DFT results

r2SCAN meta-GGA run on Sn₄Pd₃Ir (Pm) finished: average Bader volume of Ir = 21.8 Å^3, average Bader volume of Pd = 19.1 Å^3, average Bader volume of Sn = 18.7 Å^3
derived from HSE06, and from the study of a defect (r²SCAN, against HSE06's band edges) run on InAl3P4 (P-43m), Be on Al's site finished: distance from the dopant's acceptor transition level to the nearer of the VBM and CBM = 0.17 eV
r²SCAN with spin–orbit coupling run on C₉H₇NaO₇ (P1̄), p-type transport finished: maximum PF/τ at 300 K = 9.2 ×10¹⁰ W/(m K² s), maximum PF/τ at 600 K = 9.4 ×10¹⁰ W/(m K² s), maximum PF/τ at 900 K = 8.0 ×10¹⁰ W/(m K² s)
r2SCAN meta-GGA run on CsV₃O₁₂Se₂ (P6₃), 300 K finished: upper cut-off frequency enclosing 50% of the integrated spectral thermal conductivity κ(ω) = 44 cm-1, upper cut-off frequency enclosing 90% of the integrated spectral thermal conductivity κ(ω) = 199 cm-1
r²SCAN+U run on V₈ZnMg₃O₁₆ (C2) finished: bulk-to-shear modulus ratio = 2.52, P-wave velocity V_P = 7.84 km/s, transverse speed of sound = 3.99 km/s, average sound velocity = 4.47 km/s, θ_Debye = 605 K, minimum lattice thermal conductivity = 1.8 W/(m K)
r2SCAN meta-GGA run on Y2Pt (Pnma), neutral Y vacancy, site 4c at 0.01 0.25 0.17, Y-rich finished: E_f = 1.9 eV
r2SCAN meta-GGA run on AuPd₂Zr (Pmmn) finished: number of electrons in occupied 4d states per Zr atom = 2.9, mean energy of the filled zirconium 4d states measured from the Fermi level = -2.91 eV, number of electrons in occupied 4d states per Pd atom = 9.3, mean energy of the filled palladium 4d states measured from the Fermi level = -3.14 eV, number of electrons in occupied 5d states per Au atom = 9.6, mean energy of the filled gold 5d states measured from the Fermi level = -5.15 eV
r2SCAN meta-GGA run on LaCo2Al3 (P6/mmm) (remark: the magnetic order is undecided) finished: max. atomic moment = 1.40 μB, magnetic polarization J = 0.32 T, abs(P(E_F)) = 37 %
r²SCAN+rVV10 run on Sn-Ga-Hf-O glass (cation ratio Sn:Ga:Hf = 51:30:19) (remark: a learned potential made the glass; this method failed its lab check; its conductivities tend to be low) finished: diffuson thermal conductivity (Allen-Feldman) at 300 K = 0.816 W/(m K), thermal diffusivity at 300 K = 0.327 mm²/s
HSE06 hybrid DFT run on AlTeI (P2₁/c) finished: magnetic moment per atom = 0.0 μB per atom
r2SCAN meta-GGA run on AuCu₂Ni (I4̄m2) finished: absorptive part ε_2 of the interband dielectric function averaged from 800 to 2500 nm = 29
r2SCAN meta-GGA run on Li₃N₂H₁₆B₃ (P2₁) finished: average Bader volume of Li = 3.6 Å^3, average Bader volume of B = 3.9 Å^3, average Bader volume of N = 14.9 Å^3, average Bader volume of H = 9.0 Å^3
r2SCAN meta-GGA run on AuLa₂Si (P2₁/m) finished: imaginary part of the interband dielectric function at 3 eV = 9.5, imaginary part of the interband dielectric function at 5 eV = 9.3
HSE06 hybrid DFT run on K2HfH6 (P-62m), K vacancy (remark: further charges may be stable) finished: ε(3+/1+) − E_v = 1.35 eV, E_c − ε(3+/1+) = 3.54 eV, ε(1+/1-) − E_v = 1.78 eV, E_c − ε(1+/1-) = 3.11 eV
DFT (PBEsol) run on Al₃Pt₄Ge (Pm) finished: ΔE_f = -0.8 eV per atom
r²SCAN+rVV10 run on ReCl6 (R-3) finished: ΔE_f = -0.8 eV per atom
r²SCANh run on Be15SnSi16As32 (I-4) finished: V/N = 19 Å^3/atom
r²SCAN+U run on V₂NbO₆ (P1) finished: energy above the convex hull = 69 meV per atom, density = 4.69 g/cm^3
r2SCAN meta-GGA run on ZnMgSi₂P₄ (I4̄), 600 K finished: lattice contribution to the thermal conductivity parallel to a = 8.7 W/(m K), κ_L along b = 8.7 W/(m K), lattice part of the thermal conductivity along c = 8.8 W/(m K)
HSE06 hybrid DFT run on Hf₃CeO₈ (P1), O 1s core level finished: core-level binding energy referenced to the VBM = 526.39 eV
DFT (PBEsol) run on C15 Ni₂Hf finished: V/N = 13 Å^3/atom [measured: volume = 13.72 Å³/atom (diffraction)]
r²SCAN+rVV10 run on ZrSe3 (P21/m) finished: shortest Se–Se distance = 2.35 Å, minimum Zr–Se interatomic distance = 2.73 Å
HSE06 hybrid DFT run on TiSrGeO₅ (P2₁/c) finished: calculated minimum direct band gap = 4.87 eV, calculated E_gap with SO coupling = 4.75 eV, density = 4.66 g/cm^3, energy relative to competing phases = -22 meV per atom
r²SCAN+U+rVV10 run on HfFeCl₆ (C2/c) finished: ΔE_f = -1.8 eV per atom
r2SCAN meta-GGA run on Zn₄La (I4/mmm) finished: density of electronic states at ε_F = 0.67 per eV per atom
r2SCAN meta-GGA run on AgMg₃Ca (Cmmm) finished: number of electrons in occupied 4d states per Ag atom = 9.9, mean energy of the filled silver 4d states measured from the Fermi level = -5.44 eV
r2SCAN meta-GGA run on spinel Sc₂MnSe₄, 600 K finished: 100 × F_cubic/F_harmonic at classical thermal displacements = 29, percent of heat-carrying phonon scattering due to four-phonon processes = 15, coherence contribution to lattice thermal conductivity in percent = 9
AM05 run on Ir3Au (R-3m), +1% biaxial strain in the (0001) plane finished: density of states N(E) averaged over approximately E_F ± 0.2 eV = 0.946 states/eV per atom, mean magnitude of the group velocity on the Fermi surface = 5.085 10⁵ m/s
r2SCAN meta-GGA run on Sn₄PtIr (P4/mmm) finished: calculated bandgap = 0.0 eV
r²SCAN with HSE06 band edges run on Cu₂SrO₂ (I4₁/amd), N_O (remark: further charges may be stable) finished: 0–0 transition energy for electron capture starting from charge state 0 = 1.78 eV, Franck–Condon relaxation energy on electron trapping by the 0 charge state = 0.40 eV, mean phonon energy ħω for electron capture at q = 0 = 45 meV, lower limit on the Huang–Rhys factor for electron capture by a center of charge 0 = 8.9, classical activation energy for non-radiative electron capture by a centre of charge 0 = 1.19 eV, photoluminescence peak energy for radiative recombination of a conduction-band electron with the defect in charge state 0 = 1.38 eV
r2SCAN meta-GGA run on Zn₂RuSc₂ (I4/mmm) finished: elastic modulus c11 = 189 GPa, elastic modulus c12 = 65.6 GPa, elastic modulus c13 = 79.1 GPa, elastic modulus c33 = 111 GPa, elastic modulus c44 = 67.0 GPa, elastic modulus c66 = 60.4 GPa
r²SCAN+rVV10 run on Cs5AgO2Se (P4/mmm) finished: bulk-to-shear modulus ratio = 2.71, P-wave velocity V_P = 2.76 km/s, transverse speed of sound = 1.37 km/s, average sound velocity = 1.54 km/s, θ_Debye = 138 K, minimum lattice thermal conductivity = 0.28 W/(m K)